Simulation summary

crystal; space group; case; theory; estimated Stokes shift of Ce³⁺ [eV]; estimated width of each of Ce³⁺'s two emission bands at 300 K [meV]
NaYZn(SO4)3; R3c; -; an estimate of Ce³⁺'s light (PBEsol ΔSCF and a learned potential's force constants); 0.24; 199
monoclinic Gd(SO₄)F (gadolinium fluoride sulfate); P2₁/c, No. 14; -; an estimate of Ce³⁺'s light (PBEsol ΔSCF and a learned potential's force constants); 0.38; 245
rhombohedral Lu₃YO₆; R-3, No. 148; site: Y2; an estimate of Ce³⁺'s light (r2SCAN+U ΔSCF and a learned potential's force constants); 0.49; 304
rhombohedral NaBa₄Lu₃H₆O₆; R-3, No. 148; -; an estimate of Ce³⁺'s light (r2SCAN+U ΔSCF and a learned potential's force constants); 0.56; 346